Calculated properties

formula & space group & measured & functional & remark & result \\
\hline
orthorhombic Li$_{2}$PoO$_{3}$ & Cmme, orthorhombic & - & hybrid DFT (HSE06) & - & theoretical minimum direct band gap 4.33 eV; theoretical E$_{gap}$ with SO coupling 3.89 eV; theoretical smallest direct gap including spin–orbit coupling (SOC) 3.91 eV \\
rhombohedral K$_{3}$Tb$_{3}$ThSe$_{8}$ & R$\bar{3}$m, rhombohedral & - & hybrid DFT (HSE06) & 4f levels left out & theoretical minimum direct band gap 2.75 eV; theoretical E$_{gap}$ with SO coupling 2.59 eV; theoretical smallest direct gap including spin–orbit coupling (SOC) 2.59 eV \\
orthorhombic NaLiCdBr$_{4}$ & Imma, orthorhombic & - & hybrid DFT (HSE06) & - & theoretical minimum direct band gap 4.11 eV; theoretical E$_{gap}$ with SO coupling 4.01 eV \\
rhombohedral LiMnCl$_{3}$ & R$\bar{3}$, rhombohedral & - & r2SCAN+U & - & theoretical minimum direct band gap 4.47 eV \\
InPSe3S & P1 & - & r2SCAN+rVV10 & - & theoretical minimum direct band gap 2.31 eV \\
orthorhombic GeMo$_{2}$N$_{4}$ & Aea2, orthorhombic & - & DFT (r2SCAN) & - & theoretical minimum direct band gap 0.47 eV \\
defect chalcopyrite ZnGa2Te4 & I-4 & band gap 1.35 eV (defect chalcopyrite, 298 K, structure assignment uncertain) & hybrid DFT (HSE06) & - & theoretical minimum direct band gap 1.93 eV \\
Pb2CdO2ICl & Cm & - & hybrid DFT (HSE06) & - & theoretical minimum direct band gap 3.18 eV; theoretical E$_{gap}$ with SO coupling 2.64 eV; theoretical smallest direct gap including spin–orbit coupling (SOC) 2.82 eV \\
FeC4O4·2H2O & R-3 & - & r2SCAN+U+rVV10 & - & theoretical minimum direct band gap 2.37 eV \\
MgVP2O7 & P-1 & - & hybrid DFT (HSE06) & - & theoretical minimum direct band gap 3.59 eV \\
olivine-type LiCdPO$_{4}$ & - & - & hybrid DFT (HSE06) & - & theoretical minimum direct band gap 5.24 eV; theoretical E$_{gap}$ with SO coupling 5.21 eV \\
orthorhombic Bi$_{3}$InSe$_{6}$ & Cmc2$_{1}$, orthorhombic & Bi1.5In0.5Se3 (alloy, R-3m): band gap 0.6 eV (film, optical) & hybrid DFT (HSE06) & - & theoretical minimum direct band gap 1.57 eV; theoretical E$_{gap}$ with SO coupling 1.07 eV; theoretical smallest direct gap including spin–orbit coupling (SOC) 1.13 eV \\
trigonal Ag$_{2}$InAlO$_{4}$ & P$\bar{3}$m1, trigonal & - & hybrid DFT (HSE06) & - & theoretical minimum direct band gap 3.00 eV \\
monoclinic Tl$_{3}$InNp$_{2}$S$_{6}$ & C2/m, monoclinic & - & hybrid DFT (HSE06) & - & theoretical minimum direct band gap 0.99 eV \\
triclinic (C$_{4}$H$_{6}$O$_{2}$N$_{2}$)(C$_{4}$H$_{4}$O$_{4}$) & P$\bar{1}$, triclinic & - & hybrid DFT (HSE06) & - & theoretical minimum direct band gap 4.09 eV; theoretical E$_{gap}$ with SO coupling 3.96 eV \\
orthorhombic GeSbSe & Pnna, orthorhombic & - & HSE06+D3 & - & theoretical minimum direct band gap 1.75 eV; ρ 5.44 g/cm3; energy relative to competing phases 59 meV/atom \\